First-principles data

1. FrGaSSe(110) surface (space group No. 2), 10.6 Å thick layer: DFT-PBEsol surface ionization energy 5.02 eV
2. post-perovskite iron(III) oxide(011) surface (space group No. 63), outermost layer O, subsurface O and O, from the bulk band edges: DFT-HSE06 surface ionization energy 7.63 eV [measured: Fe2O3 (hematite (alpha, corundum type), R-3c): surface ionisation energy = 6.6 eV (film, photoelectron spectroscopy)]
3. Ge2SiAs3(20-1) surface (space group No. 12), outermost layer As, subsurface As and As, from the bulk band edges: DFT-HSE06 surface ionization energy 5.00 eV
4. C7H8CuIN2O(010) surface (space group No. 2), outermost layer H (out of CH), subsurface 2 H, C, H, CO, C, CNH2, C, C (out of CH) and CH, from the bulk band edges: r2SCAN+rVV10 surface ionization energy 3.87 eV
5. KNaTeO3·3H2O (space group P31c), (11-20) surface, ending in H over O (out of O3H), H, O (out of OH) and H, from the bulk band edges: DFT-r2SCAN surface ionization energy 5.66 eV
6. Sr6TiO8(100) surface (space group No. 225), outermost layer O, subsurface Sr4O2, from the bulk band edges: DFT-HSE06 surface ionization energy 4.59 eV
7. Ba2CrNbO6(11-22) surface (space group No. 194), outermost layer O (out of BaO3), subsurface half a layer of BaO, O, Nb, BaO2 (out of BaO3), Cr, BaO3, Cr, BaO3, Nb, O, BaO, O, Nb, BaO3 and Cr, from the bulk band edges: r2SCAN+U surface ionization energy 4.68 eV
8. VS3(001) surface (space group No. 11), outermost layer 2 S, subsurface V, from the bulk band edges: DFT-HSE06 surface ionization energy 5.86 eV
9. Ca7Mg2Sb2Te6(10-11) surface (space group No. 164): r2SCAN+rVV10 surface ionization energy 5.03 eV
10. tetragonal thallium monosulfide(100) surface (space group No. 140), outermost layer S, subsurface 2 Tl, from the bulk band edges: DFT-HSE06 surface ionization energy 5.76 eV
11. ilmenite-type ZnGeO3 (space group R-3), (10-11) surface, 16.5 Å film: r2SCAN+D3(BJ) surface ionization energy 7.31 eV
12. InGeO3(10-10) surface (space group No. 162), 4.6 Å thick layer: DFT-r2SCAN surface ionization energy 5.63 eV